Calculated properties

| crystal | symmetry | case | theory | cell volume per atom [A^3/atom] | experimental value |
|---|---|---|---|---|---|
| FeAu(CN)3 | Cm | - | r2SCAN | 19.7 | - |
| BaAsS3 | P21/c | - | r²SCAN+rVV10 | 25.5 | - |
| ZrCu2Zn | Fm-3m | - | PBEsol | 14.4 | volume 14.75 Å³/atom (diffraction) |
| B1 Cs1 Hg1 O3 | P2<sub>1</sub>3 | - | HSE06 | 19.3 | - |
| skutterudite LaOs<sub>4</sub>Sb<sub>12</sub> | - | - | r2SCAN | 24.2 | - |
| ceria (CeO2) | Fm-3m | +2% biaxial strain in the (001) plane | PBEsol | 13.5 | unstrained CeO2 (Fm-3m): volume 13.19 Å³/atom (295 K, diffraction) |
| Au1 Hf2 | I4/mmm | - | PBE+rVV10L | 20.3 | volume 20.19 Å³/atom (diffraction) |
| Ag1 S2 Sc1 | R-3m | - | r²SCAN+rVV10 | 19.2 | - |
| Co1 Li1 Si1 | P4/nmm | - | r2SCAN | 14.0 | - |
| K2BeF4 | Pnma | - | r²SCAN0 | 14.2 | volume 14.41 Å³/atom (diffraction) |
| 2H-silicon carbide | - | +1% (0001) biaxial strain | EDIP (force field) | 10.5 | unstrained SiC (P63mc): volume 10.34 Å³/atom (diffraction) |
| Sb2 Te1 Y1 | P4/nmm | - | r²SCAN+rVV10 | 28.8 | - |
| Ba1 Bi1 Sb2 | P4/mmm | - | r²SCAN+rVV10 | 31.4 | - |
| Ba1 In2 O6 Po1 | R3 | - | HSE06 | 14.8 | - |
| Ge6 Hf4 Ir7 | Im-3m | - | r2SCAN | 15.9 | - |
| Br4 Cs2 K1 Rb1 | R-3m | - | r2SCAN | 43.6 | - |
| Al2 Pt1 Sr1 | Cmcm | - | r2SCAN | 22.3 | - |
| F6 I2 W1 | Fmm2 | - | optB86b-vdW | 21.6 | - |
| Al2 As4 Ca3 Cu2 | R-3m | - | r²SCAN+rVV10 | 21.3 | - |
| yttrium hafnate | Cm | - | r2SCAN | 12.7 | - |
| RbCd2 | Imma | - | r2SCAN | 33.7 | - |
| H4 I3 In2 N1 | P3m1 | - | rev-vdW-DF2 | 22.6 | - |
| Al2 As1 Ga1 N2 | I-4m2 | - | PET-OMAD-S (machine-learned potential) | 14.1 | - |
| Ga1 Ge2 La2 | Cmcm | - | PBE | 25.1 | - |